{"compound": "trigonal SrRuTeO6", "space_group": "P312, trigonal", "system": "pressurized to 10 GPa", "method": "DFT (PBEsol)", "remark": "without LO-TO splitting", "top zone-centre optical mode [cm^-1]": 703}
{"compound": "rhombohedral GaCr3VSe8", "space_group": "R3m, rhombohedral", "method": "r2SCAN meta-GGA", "remark": "has imaginary modes; without LO-TO splitting", "top zone-centre optical mode [cm^-1]": 290}
{"compound": "HgCd3Te4", "space_group": "Amm2", "method": "Stillinger-Weber (force field)", "remark": "without LO-TO splitting", "top zone-centre optical mode [cm^-1]": 201}
{"compound": "tetragonal La4Ni3O10", "space_group": "I4/mmm, tetragonal", "method": "r2SCAN+U", "remark": "has imaginary modes; without LO-TO splitting", "top zone-centre optical mode [cm^-1]": 652}
{"compound": "orthorhombic Au4Al3", "space_group": "Immm, orthorhombic", "system": "using the Pd4Al3 cell parameters", "method": "r2SCAN meta-GGA", "remark": "without LO-TO splitting", "top zone-centre optical mode [cm^-1]": 375}
{"compound": "tetragonal Sc3Ti3Ru2Al4", "space_group": "I4/mmm, tetragonal", "system": "under +6.75% shear between [100] and [001]", "method": "DFT (PBEsol)", "remark": "without LO-TO splitting", "top zone-centre optical mode [cm^-1]": 369}
{"compound": "Pt2Cu2Al", "space_group": "I4/mmm", "system": "on the lattice of Co2Cu2Al", "method": "r2SCAN meta-GGA", "remark": "doubtful: it relaxed to a cell whose proportions differ from the given one's by over 8%; without LO-TO splitting", "top zone-centre optical mode [cm^-1]": 433}
{"compound": "V4Mo3", "space_group": "R-3m", "method": "MACE-MPA-0 (machine-learned potential)", "remark": "without LO-TO splitting", "top zone-centre optical mode [cm^-1]": 267}
{"compound": "orthorhombic NiSeO4", "space_group": "Cmcm, orthorhombic", "method": "r2SCAN+U", "remark": "without LO-TO splitting", "top zone-centre optical mode [cm^-1]": 939}
{"compound": "monoclinic Ba2LaBiO6", "space_group": "C2/m, monoclinic", "system": "uniaxial [010] strain of -3%", "method": "PET-OMAD-S+D3(BJ) (machine-learned potential)", "remark": "without LO-TO splitting", "top zone-centre optical mode [cm^-1]": 627}
{"compound": "rhombohedral Sc2PC", "space_group": "R-3m, rhombohedral", "method": "MACE-MPA-0 (machine-learned potential)", "remark": "without LO-TO splitting", "top zone-centre optical mode [cm^-1]": 446}
{"compound": "Hg3(AsO4)Br", "space_group": "P213", "method": "r2SCAN meta-GGA", "remark": "without LO-TO splitting", "top zone-centre optical mode [cm^-1]": 803}
{"compound": "rhombohedral BaSeSO6", "space_group": "R3, rhombohedral", "system": "(0001)-plane biaxial strain: -0.8%", "method": "PET-OMAD-S+D3(BJ) (machine-learned potential)", "remark": "without LO-TO splitting", "top zone-centre optical mode [cm^-1]": 1223}
{"compound": "orthorhombic BaAu2SiTe4", "space_group": "I222, orthorhombic", "method": "MACE-MPA-0 (machine-learned potential)", "remark": "without LO-TO splitting", "top zone-centre optical mode [cm^-1]": 300}
{"compound": "1T-TiS2", "space_group": "P-3m1, trigonal", "system": "under +3.6% shear between [1-100] and [11-20]", "method": "vdW-DF-cx", "remark": "without LO-TO splitting", "top zone-centre optical mode [cm^-1]": 377}
{"compound": "Co6Zn3Si2Ge", "space_group": "Cmmm", "system": "+2% biaxial strain in the (001) plane", "method": "DFT (PBEsol)", "remark": "without LO-TO splitting", "top zone-centre optical mode [cm^-1]": 368}
{"compound": "C9H7N3OSe", "space_group": "P-1", "method": "rVV10", "remark": "without LO-TO splitting", "top zone-centre optical mode [cm^-1]": 3222}
{"compound": "orthorhombic Ti5Ir", "space_group": "Cmmm, orthorhombic", "method": "DFT (PBEsol)", "remark": "without LO-TO splitting", "top zone-centre optical mode [cm^-1]": 269}
{"compound": "wurtzite-stannite Cu2ZnGeS4", "method": "r2SCAN meta-GGA", "remark": "without LO-TO splitting", "top zone-centre optical mode [cm^-1]": 384}
{"compound": "orthorhombic Li2(N2H4)(BH4)2", "space_group": "P212121, orthorhombic", "method": "r2SCAN+rVV10", "remark": "without LO-TO splitting", "top zone-centre optical mode [cm^-1]": 3470}
{"compound": "cubic MgScIrPb", "space_group": "F-43m, cubic", "method": "PET-OMat-S (machine-learned potential)", "remark": "without LO-TO splitting", "top zone-centre optical mode [cm^-1]": 266}
{"compound": "trigonal ordered Hg0.25Cd0.75Se0.75Te0.25", "space_group": "P3m1, trigonal", "system": "using the HgZn3Se3Te cell parameters", "method": "DFT (PBEsol)", "remark": "without LO-TO splitting", "top zone-centre optical mode [cm^-1]": 238}
{"compound": "Zr2CoAl8", "space_group": "P4/mmm", "method": "EAM (force field)", "remark": "doubtful: it relaxed to a cell whose proportions differ from the given one's by over 8%; without LO-TO splitting", "top zone-centre optical mode [cm^-1]": 290}
{"compound": "tetragonal Ba5Sb2OSe", "space_group": "P4/mmm, tetragonal", "method": "SevenNet-0 (machine-learned potential)", "remark": "without LO-TO splitting", "top zone-centre optical mode [cm^-1]": 241}
{"compound": "C13H11Br2N2Sb", "space_group": "Cm", "method": "DFT (PBEsol)", "remark": "without LO-TO splitting", "top zone-centre optical mode [cm^-1]": 3115}
{"compound": "Bi3InTe6", "space_group": "R3m", "method": "r2SCAN+rVV10", "remark": "without LO-TO splitting", "top zone-centre optical mode [cm^-1]": 154}
{"compound": "tetragonal MgAu2SnS4", "space_group": "P-42m, tetragonal", "method": "DFT (PBEsol)", "remark": "without LO-TO splitting", "top zone-centre optical mode [cm^-1]": 324}
{"compound": "spinel ZnGa2O4", "space_group": "Fd-3m", "method": "PET-MAD, harmonic, on a structure that the potential relaxed and DFT didn't", "remark": "without LO-TO splitting", "top zone-centre optical mode [cm^-1]": 698, "lab value": "highest zone-centre phonon 714 cm⁻¹ (Raman)"}
{"compound": "hexagonal Mg2CoSn", "space_group": "P63/mmc, hexagonal", "system": "uniaxial [11-20] strain of -1%", "method": "HSE06 hybrid DFT", "remark": "without LO-TO splitting", "top zone-centre optical mode [cm^-1]": 296}
{"compound": "trigonal TiSi2Se6", "space_group": "P-31m, trigonal", "method": "HSE06 hybrid DFT", "remark": "without LO-TO splitting", "top zone-centre optical mode [cm^-1]": 360}
{"compound": "olivine-type Mg2SnS4", "method": "r2SCAN meta-GGA", "remark": "without LO-TO splitting", "top zone-centre optical mode [cm^-1]": 398, "lab value": "highest zone-centre phonon 400 cm⁻¹ (Raman)"}
{"compound": "SrHfSiO5", "space_group": "C2/c", "method": "r2SCAN meta-GGA", "remark": "has imaginary modes; without LO-TO splitting", "top zone-centre optical mode [cm^-1]": 966}